First-principles data

Formula  Symmetry  System  Method  Remark  Result  experiment
Sc2NbZn  P4/mmm  -  r2SCAN meta-GGA  -  DOS within ~0.2 eV of EF 0.771 states/eV per atom; mean magnitude of the group velocity on the Fermi surface 3.314 10⁵ m/s  -
TiRu4Al3  I4/mmm, No. 139  -  r2SCAN meta-GGA  -  DOS within ~0.2 eV of EF 0.715 states/eV per atom  -
CoAuBi3  P21/m, No. 11  (001) biaxial strain, ε∥ = +2%, ε⊥ = 0  TM  -  DOS within ~0.2 eV of EF 0.623 states/eV per atom  -
LaY2Ni4Zn2(010) surface  C2/m, No. 12  8.2-Å-thick slab  HSEsol  -  DOS within ~0.2 eV of EF 0.613 states/eV per atom  -
LuNi4Ga2Al  R-3m, No. 166  (10-10) biaxial strain, ε∥ = +1%, ε⊥ = 0  SG4  -  DOS within ~0.2 eV of EF 0.487 states/eV per atom  -
B2 ZnY  -  -  r2SCAN meta-GGA  -  DOS within ~0.2 eV of EF 0.902 states/eV per atom; mean magnitude of the group velocity on the Fermi surface 3.861 10⁵ m/s; Hill-averaged shear modulus GH 38.82 GPa; isotropic Young's modulus in the Voigt–Reuss–Hill (VRH) scheme 97.28 GPa; elastic stiffness c11 101.0 GPa; elastic stiffness c12 47.94 GPa  C11 94 GPa, C12 46.5 GPa (single crystal, single-crystal measurement)
NbO2  Fm-3m  -  r2SCAN meta-GGA  -  DOS within ~0.2 eV of EF 1.195 states/eV per atom; mean magnitude of the group velocity on the Fermi surface 1.821 10⁵ m/s; Hill-averaged shear modulus GH 71.75 GPa; isotropic Young's modulus in the Voigt–Reuss–Hill (VRH) scheme 198.7 GPa; relative energy vs. the I41/a polymorph 251.4 meV per atom; Poisson's ratio (Hill) 0.384  NbO2 (tetragonal, I41/a): shear modulus 97.19 GPa (296 K, Hill average from single-crystal constants, ultrasonic pulse), Poisson's ratio 0.318 (298 K, Hill average from single-crystal constants, ultrasonic pulse)
TaPt  Pmma, No. 51  -  DFT (PBEsol)  -  DOS within ~0.2 eV of EF 0.783 states/eV per atom; mean magnitude of the group velocity on the Fermi surface 4.033 10⁵ m/s; Hill-averaged shear modulus GH 121.0 GPa; isotropic Young's modulus in the Voigt–Reuss–Hill (VRH) scheme 315.7 GPa; direction-averaged Drude plasma frequency 5.403 eV; ρ0λ averaged over transport directions 9.172 10⁻¹⁶ Ω m²  -
Ba2Au3In4Ga  P-4m2, No. 115  -1.5% isotropic strain within the (100) plane  r2SCAN-L  -  DOS within ~0.2 eV of EF 0.531 states/eV per atom  -
CaLaZn  I4mm, No. 107  -  TM  -  DOS within ~0.2 eV of EF 0.937 states/eV per atom; mean magnitude of the group velocity on the Fermi surface 2.583 10⁵ m/s  -
ZrCuIn2  P4/mmm, No. 123  -  HSE06 hybrid DFT  -  DOS within ~0.2 eV of EF 0.272 states/eV per atom; mean magnitude of the group velocity on the Fermi surface 7.488 10⁵ m/s; Hill-averaged shear modulus GH 58.02 GPa; isotropic Young's modulus in the Voigt–Reuss–Hill (VRH) scheme 145.3 GPa; elastic stiffness c11 157.1 GPa; elastic stiffness c12 66.02 GPa  -
TaPd2Cu  P4/mmm, No. 123  using the TaAu2Cu cell parameters  mBEEF  -  DOS within ~0.2 eV of EF 0.553 states/eV per atom; mean magnitude of the group velocity on the Fermi surface 4.773 10⁵ m/s  -
Ba2Au3Al4As  P-4m2  -  r2SCAN+SOC  -  DOS within ~0.2 eV of EF 0.511 states/eV per atom  -
Zr3Ni2Cu  Cmmm, No. 65  -  vdW-DF3-opt2  -  DOS within ~0.2 eV of EF 1.121 states/eV per atom  -
Nb2Ru4Mo3  P-3m1  -  DFT (PBEsol)  -  DOS within ~0.2 eV of EF 1.050 states/eV per atom; Hill-averaged shear modulus GH 79.29 GPa; isotropic Young's modulus in the Voigt–Reuss–Hill (VRH) scheme 215.3 GPa; elastic stiffness c11 363.3 GPa; elastic stiffness c12 206.6 GPa; elastic stiffness c13 192.9 GPa  -
Zr2TiNbN4  P3m1, No. 156  -  HSE06 hybrid DFT  -  DOS within ~0.2 eV of EF 0.326 states/eV per atom  -
V2MoCr  Fm-3m, No. 225  -  LAK  -  DOS within ~0.2 eV of EF 0.902 states/eV per atom; mean magnitude of the group velocity on the Fermi surface 4.819 10⁵ m/s  -
CaAuInGa  Cmc21  (010) surface, 5.3 Å film  DFT-LDA  -  DOS within ~0.2 eV of EF 0.655 states/eV per atom  -
NiAgCu6  P2/m  at 2.5 GPa  DFT-LDA  -  DOS within ~0.2 eV of EF 0.355 states/eV per atom  -
chalcopyrite CuTlTe2  -  under +3.38% shear between [100] and [001]  DFT (PBEsol)  -  DOS within ~0.2 eV of EF 0.138 states/eV per atom; strain-induced change in total energy 2.554 meV per atom; shear stress component 0.773 GPa  -
Nb2Pt(101) surface  I4/mcm, No. 140  8.0-Å-thick slab  DFT (PBEsol)  -  DOS within ~0.2 eV of EF 0.994 states/eV per atom  -
InBNP  Pmc21, No. 26  -  DFT (PBEsol)  -  DOS within ~0.2 eV of EF 0.104 states/eV per atom  -
TiMn2Ga  Fm-3m, No. 225  using the WMn2Ga cell parameters  r2SCAN+rVV10  doubtful  DOS within ~0.2 eV of EF 0.721 states/eV per atom; mean magnitude of the group velocity on the Fermi surface 4.092 10⁵ m/s; spin polarization near EF -24.80 %; largest atomic spin magnetic moment 3.186 μ_B  -
YbZnPb  -  slab cut parallel to the (10-10) plane, thickness ~8 Å, Cd replacing the outermost Zn atoms  TM  doubtful  DOS within ~0.2 eV of EF 0.573 states/eV per atom  -
TaPtZn2(110) surface  P4mm, No. 99  8.0-Å-thick slab  r2SCAN meta-GGA  -  DOS within ~0.2 eV of EF 0.496 states/eV per atom  -
Y2NBi  P4/nmm, No. 129  -  DFT (PBEsol)  -  DOS within ~0.2 eV of EF 0.111 states/eV per atom  -
MgZr3Pt2PdAl2  Amm2  (010) surface, 18.6 Å film  BEEF-vdW  -  DOS within ~0.2 eV of EF 0.745 states/eV per atom  -
HfCo3  Pm-3m, No. 221  using the HfIr3 cell parameters  DFT-LDA  -  DOS within ~0.2 eV of EF 1.435 states/eV per atom; mean magnitude of the group velocity on the Fermi surface 1.949 10⁵ m/s; spin polarization near EF -89.48 %; largest atomic spin magnetic moment 1.012 μ_B  -
Hf3ZrSn2  P-4m2, No. 115  -1% isotropic strain within the (001) plane  r2SCAN meta-GGA  -  DOS within ~0.2 eV of EF 0.643 states/eV per atom; strain-induced change in total energy 2.178 meV per atom; average in-plane normal stress (+ tensile, − compressive) -1.562 GPa  -
La4Zn2O  I4/mmm, No. 139  -  HSE06 hybrid DFT  -  DOS within ~0.2 eV of EF 0.293 states/eV per atom; Hill-averaged shear modulus GH 24.19 GPa; isotropic Young's modulus in the Voigt–Reuss–Hill (VRH) scheme 63.52 GPa; elastic stiffness c11 105.1 GPa; elastic stiffness c12 26.35 GPa; elastic stiffness c13 39.54 GPa  -
MgLaPt2Al2  P-3m1, No. 164  -  DFT (PBEsol)  -  DOS within ~0.2 eV of EF 0.612 states/eV per atom  -
Mo3Co3Al2  R32, No. 155  pressure: 4 GPa  DFT (PBEsol)  -  DOS within ~0.2 eV of EF 0.845 states/eV per atom  -